With r2SCAN, we obtain for a chemically disordered alloy of VxW1−xB (x = 0.5) (space group Cmcm) a mean nearest-neighbour V–B distance of 2.29 angstrom and a mean nearest-neighbour W–B distance of 2.32 angstrom. With r2SCAN+rVV10 shifted to the HSE06 gap, we obtain for C12H10AgN3O5 (space group C2) a n(0) of 1.80, a clamped-ion dielectric permittivity ε(∞) of 3.23, an index of refraction n for 589 nm light of 1.85, a birefringence Δn at long wavelengths of 0.334, a Δn(589 nm) of 0.368 and an Abbe number Vd of 21. Calculations on Al3Cu2Th (space group P6/mmm) with r2SCAN yield a K0 of 116 GPa. Calculations on CuK2P2O7 (space group Pnma) with r2SCAN yield a hull distance of 0.0 meV per atom, a cohesive energy of the solid of 4.89 eV per atom and a ρ of 2.93 g/cm³. With PBEsol, we obtain for B2PAs (space group P-4m2) (uniaxially strained by -1.2% along [100]) a cell volume per atom of 12 Å³/atom. With r2SCAN, we obtain for Ca2PtGa10 (space group I4/mmm) a Pt 5d electron count per atom (filled states) of 8.9, a Pt 5d-band center vs. EF (occupied states) of -4.15 eV, a Ga 4s electron count per atom (filled states) of 1.1, a Ga 4s-band center vs. EF (occupied states) of -6.80 eV, a Ga 4p electron count per atom (filled states) of 2.3 and a Ga 4p-band center vs. EF (occupied states) of -3.69 eV. Calculations on In2Y3Sr (110) (space group Pmc21) (14.0 Å thick) with BLYP yield a work function Φ of 2.4 eV. Calculations on Cd3MgO4 (space group P-43m) with PBEsol yield a lowest zone-centre optic mode frequency (negative when imaginary) of 76.37 cm-1. With r2SCAN, we obtain for Ba2LiNaH6 (space group Fm-3m) an average Bader charge of Na of 0.79 e, an average Bader charge of Li of 0.87 e, an average Bader charge of Ba of 1.41 e and an average Bader charge of H of -0.75 e. With r2SCAN, we obtain for AlAu4Ba2Ge3 (space group P-4m2) a σ_abs/V for a small spherical nanoparticle in water at λ = 400–700 nm of 20 μm²/μm³ and a σ_abs/V for a small spherical nanoparticle in water at λ = 700–1350 nm of 6.9 μm²/μm³. Calculations on Ga2NP (space group P3m1) with PBEsol (remark: doubtful: the average over energy may be far from the value at the Fermi level itself, and can even change the other way) yield a mean density of states in a window of roughly ±0.2 eV centred on EF of 0.086 states/eV per atom. Calculations on cubic BaFeO3 (space group Pm-3m) (at 1.5 GPa) with PET-OMat-S (machine-learned potential) yield a cell volume per atom of 13 Å³/atom. Experiment gives BaFeO3 (R3m) at ambient pressure a volume of 13.08 Å³/atom (293 K, diffraction). With r2SCAN, we obtain for Ga2PtNiLa (space group P4/nmm) a spectral extent of optical hyperbolicity of 0.00 eV and an avg. Im ε_inter for λ from 800 to 2500 nm of 46. With r2SCAN+U, we obtain for MgTiVP3O12 (space group Cc) an electron effective mass for density of states calculations of 12 m_e, an effective conduction band density of states (300 K) of 1e+21 per cm³, a CB1–CB2 separation within the CBM spin channel of 0.00 eV, an energy offset to the CBM of the other spin channel of 0.06 eV, a mh of 8.8 m_e and a mdh* of 4.3 m_e. With r2SCAN+rVV10, we obtain for amorphous As37Se63 (remark: a learned potential made the glass) a mass density of 4.367 g/cm³, a Young's modulus (Y) of 14.121 GPa, a mean coordination number ⟨r⟩ of 2.370, an average nearest-neighbor bond length of 2.423 angstrom and an energy of formation of -0.027 eV per atom. Calculations on MnMg14CuO16 (space group Pmmm) with r2SCAN+U yield a net magnetization of 0.1 μ_B/atom. With r2SCAN+rVV10, we obtain for NpNaH2Cl8 (space group P-1) a bulk-to-shear modulus ratio of 2.09, a longitudinal wave speed cL of 2.36 km s⁻¹, a shear sound velocity of 1.27 km s⁻¹, an average sound speed v_avg of 1.42 km s⁻¹, a Debye temperature θD of 145 K and a lower limit of lattice thermal conductivity of 0.32 W m-1 K-1. Calculations on a (010)-oriented surface of lanthanum(III) tungstate (La2W3O12) (space group C2/c) (top layer 4 O, then 2 O) with r2SCAN yield a calculated band gap at the surface of 4.28 eV. With GFN1-xTB (tight binding), we obtain for Ga4Al2P3As3 (space group Pm) (+3.6% uniaxial strain along [100]) a strain energy of 7.862 meV per atom and a σ (uniaxial, tension positive) of 3.131 GPa. Calculations on Al2InP3 (space group Cc) with r2SCAN yield a low-frequency dielectric constant of 10. With PET-OMAD-S (machine-learned potential), we obtain for Re2AlGaSi2 (space group P4mm) (1 + 1 superlattice) a Debye characteristic temperature from elastic data of 507.3 K. With BEEF-vdW, we obtain for In4CuPt2 (10-11) (space group R-3m) (3.7 Å thick) (remark: doubtful: it includes the strain energy of another functional's geometry) a surface formation energy of 0.7 J/m2. Calculations on Al2Ni (space group I4/mmm) with r2SCAN yield a PDOS(EF) of nickel 3d orbitals per eV per atom of Ni of 0.35 and a PDOS(EF) of aluminum 3p orbitals per eV per atom of Al of 0.31. With r2SCAN, we obtain for Ga4Pt4Rh5 (space group I4/m) a spectral extent of optical hyperbolicity of 0.00 eV and an avg. Im ε_inter for λ from 800 to 2500 nm of 57.